{"formula": "zinc-blende InSb", "sg": "F-43m", "case": "uniaxial strain ∥ [110]: -1%", "xc": "LAK", "volume per atom [Å³ per atom]": 37, "observed": "unstrained InSb (F-43m): volume 33.85 Å³/atom (diffraction)"}
{"formula": "rhombohedral Pd20Te7(10-11) covered by hexagonal NbSe2(0001)", "xc": "r²SCAN+rVV10", "W_sep [J/m²]": 1.13, "shortest nearest-neighbour distance across the interface [Å]": 2.43, "work function of the film minus that of the substrate [eV]": 0.83}
{"formula": "SrLaPSe", "sg": "R3m", "xc": "r²SCAN+rVV10", "remark": "without LO-TO splitting", "top zone-centre optical mode [cm⁻¹]": 248}
{"formula": "CuTaO3", "sg": "C2/m", "case": "temperature: 300", "xc": "Boltzmann equation in r²SCAN", "orientation-averaged phonon thermal conductivity at 300 K from r²SCAN Boltzmann transport calculations [W/m·K]": 3.09, "300 K lattice thermal conductivity (LTC) in the lowest-κ direction from r2SCAN Boltzmann transport calculations [W/m·K]": 1.80, "κL,max/κL,min at 300 K (r2SCAN, BTE)": 2.75, "mean relative phonon linewidth at 300 K (BTE, r2SCAN) [%]": 3.18, "proportion of κL due to wave-like phonon tunnelling at 300 K (Boltzmann equation, r2SCAN) [%]": 10.12}
{"formula": "La2PdAs", "sg": "Cmcm", "case": "neutral palladium vacancy (V_Pd), supercell of 32 atoms", "xc": "SOGGA", "density of states within about 0.4 eV of the Fermi energy [states/eV per atom]": 0.632}
{"formula": "Ru2O5", "sg": "C2/m", "xc": "r²SCAN and PBEsol+U", "low-frequency dielectric constant": 26}
{"formula": "Mg2ZrRh3", "sg": "P4/mmm", "xc": "r²SCAN", "unscreened free-electron (Drude) plasma energy [eV]": 4.47, "minimum unscreened ħω_p over polarizations [eV]": 4.18, "lowest plasmon excitation energy [eV]": 8.74, "LSPR quality factor −ε′/ε″ (λ = 633 nm)": 0.21, "total solar absorptance of an opaque surface [%]": 41, "light transmittance τv of a 10 nm layer [%]": 30}
{"formula": "Sc4ZrP5", "sg": "P6_3/mmc", "xc": "r²SCAN", "density ρ [g cm⁻³]": 3.76, "E_hull (compound itself excluded from the hull) [meV atom⁻¹]": 22, "cohesion energy [eV per atom]": 5.53, "DOS(EF) [per eV per atom]": 0.21}